Calculations on Gd on Mg's site in ilmenite-type MgSnO3 [R-3] with HSE06 (remark: further charges may be stable; 4f levels left out) yield a (+/0) charge transition level above the VBM of 4.47 eV and a (+/0) charge transition level below the CBM of 0.04 eV.
Calculations on the (114) surface of LaPd6Sn [P4/mmm] with RPBE (remark: on (114), nearest to La and Pd) yield a dissociative chemisorption energy of CO2 with fragments on neighbouring sites at the RPBE level of 0.10 eV.
Calculations on C at the N position in GaLa2N3 [C2/c] (4e site (0, 0.99, 0.25)) with r2SCAN with HSE06 band edges yield a zero-phonon line (ZPL) for electron capture at q = 0 of 1.58 eV, a Franck-Condon shift dFC for capture of an electron by a center of charge 0 of 0.45 eV, a ⟨ħω⟩ (e⁻ capture, initial q = 0) of 49 meV, a Huang–Rhys factor S (lower bound, electron capture, q = 0) of 9.1, a classical nonradiative multiphonon (NMP) barrier for electron capture in charge state 0 of 0.72 eV and a vertical emission energy for radiative electron capture by the 0 state of 1.14 eV.
Calculations on Ti2VAl [P4/mmm] with r²SCAN yield an imaginary part of the interband dielectric function at 0.5 eV of 43, an imaginary part of the interband dielectric function at 0.75 eV of 34, an imaginary part of the interband dielectric function at 1 eV of 29, an imaginary part of the interband dielectric function at 1.25 eV of 25, an imaginary part of the interband dielectric function at 1.5 eV of 24 and an imaginary part of the interband dielectric function at 2 eV of 26.
With MACE-MPA-0 (machine-learned potential), we obtain for VTi3C4 [Cmmm] a compression modulus of 294 GPa.
With GAM, we obtain for a neutral Sc-on-Cu antisite in ScCu4P2 [P42/mnm] (28-atom cell) a near-Fermi-level density of states (DOS, window half-width ≈ 0.4 eV) of 0.287 states/eV per atom.
Calculations on In4Pd17Se4 [I4/m] with r²SCAN yield a compression modulus of 106 GPa.
With LDA, we obtain for BaAu2Ga2 [I4/mmm] (+2.25% uniaxial strain along [001]) a near-Fermi-level density of states (DOS, window half-width ≈ 0.2 eV) of 0.569 states/eV per atom, an elastic strain energy of 1.419 meV per atom and a uniaxial stress (tension positive) of 0.902 GPa.
With DD-r2SCANH with spin-orbit coupling, we obtain for KYGeS4 [P21] a computed electronic band gap of 4.38 eV. In the lab, it shows a band gap of 3.15 eV.
Calculations on lindgrenite (Cu3Mo2O10H2) with r²SCAN yield a compression modulus of 54 GPa.
With r2SCAN+U, we obtain for HfCr2CaO6 [R3] a NN Cr–O separation of 1.96 Å, a NN Hf–O separation of 2.06 Å and a NN Ca–O separation of 2.25 Å.
Calculations on Ti2PbNaO6 [C2/c] with r²SCAN yield a solar absorptance at zero transmittance of 84 %, a fraction of daylight transmitted by a 10-nm-thick film of 92 %, a width of the hyperbolic frequency range of 0.49 eV and an interband ε2 averaged over 800–2500 nm of 0.76.